DFT results

crystal; space group; system; observed; functional; average volume per atom [Å3/atom]
CuTi₂Ge₂; No. 12; -; -; r²SCAN; 15.1
Li₂Si₃O₇; No. 57; +1.6% uniaxial strain parallel to [100]; unstrained Li2Si3O7 (Pbcm): volume 11.95 Å³/atom (298 K, diffraction); PET-OMat-S (machine-learned potential); 12.4